Simulation summary

- La2Ni7 [R-3m]: r2SCAN V/N 14.7 Å^3/atom; vs experiment: La2Ni7 (P63/mmc): volume 15.21 Å³/atom (diffraction)
- Br1 Cs1 I2 Pb1 [#62]: vdW-DF3-opt2 V/N 44.2 Å^3/atom; vs experiment: Br1 Cs1 I2 Pb1 (P21/m): volume 48.16 Å³/atom (295 K, diffraction)
- La3 O10 U2 [#12]: HSE06 V/N 14.0 Å^3/atom
- GeC7 [Cm]: TPSS V/N 7.3 Å^3/atom
- Cu1 Ni5 Te8 [#216]: r2SCAN V/N 22.1 Å^3/atom
- O1 Sc2 Se2 [#12]: r2SCAN V/N 20.3 Å^3/atom
- InGa3P3Sb [P3m1]: PET-OMAD-S (machine-learned potential) V/N 23.4 Å^3/atom
- B1 N1 Ni1 Sr1 [#129]: r2SCAN V/N 13.2 Å^3/atom
- Ru1 S4 [#15]: LDA (remark: doubtful: it relaxed to a cell whose proportions differ from the given one's by over 8%) V/N 18.9 Å^3/atom
- Ba1 Rh1 Zn3 [#74]: r2SCAN V/N 22.3 Å^3/atom
- Cs2 Hf1 Te3 [#63]: r2SCAN V/N 45.5 Å^3/atom
- CuZn6Ga2 [Immm]: r2SCAN V/N 16.6 Å^3/atom
- O3 Sn2 [#148]: r2SCAN+rVV10 V/N 16.8 Å^3/atom
- Y1 Zr8 [#139]: r2SCAN V/N 24.1 Å^3/atom
- MgS [P42/mnm]: optB88-vdW V/N 23.7 Å^3/atom; vs experiment: MgS (Fm-3m): volume 17.61 Å³/atom (diffraction)
- 1T-GeTe2: rVV10 V/N 29.4 Å^3/atom
- Br4 O3 Tc2 [#12]: r2SCAN+rVV10 V/N 22.2 Å^3/atom
- HfZrTiSe6 [P312], at 1 GPa: rVV10 V/N 24.1 Å^3/atom
- Al4 Ga1 In1 N3 P3 [#8]: HSE06 V/N 15.7 Å^3/atom
- As1 Cs1 F4 [#5]: LDA V/N 18.9 Å^3/atom; vs experiment: As1 Cs1 F4 (P21): volume 21.10 Å³/atom (diffraction)
- monoclinic CBr4 [#15], at a pressure of 4 GPa: PET-OMAD-S+D3(BJ) (machine-learned potential) V/N 22.0 Å^3/atom; vs experiment: CBr4 (C2/c) at ambient pressure: volume 31.88 Å³/atom (diffraction)
- Ba1 Pt2 Sn1 [#62]: r2SCAN V/N 25.1 Å^3/atom
- Al1 Cs2 H6 Li1 [#225]: HSE06 V/N 15.0 Å^3/atom
- VCl3 [R-3]: PBE0 V/N 27.6 Å^3/atom; vs experiment: volume 22.62 Å³/atom (diffraction)
- B2 ScAu: PBEsol V/N 18.9 Å^3/atom; vs experiment: volume 19.14 Å³/atom (diffraction)
- Hf2Mn3Co [R-3m]: PET-OMat-S (machine-learned potential) V/N 13.9 Å^3/atom
- F4 Pu1 Rb1 [#62]: r2SCAN V/N 16.2 Å^3/atom
- Co2Pt [Cmcm], -1.2% uniaxial strain along [100]: r2SCAN+rVV10 V/N 12.3 Å^3/atom
- LiCa5V3O9 [C2/m]: HSE06 V/N 11.9 Å^3/atom
- Mg5 Se3 Te3 Zn1 [#146]: PBEsol V/N 28.8 Å^3/atom
- Ni1 O6 Pu1 Sr2 [#14]: r2SCAN+U V/N 13.3 Å^3/atom
- Ag1 Au1 F5 [#2]: PBEsol V/N 15.5 Å^3/atom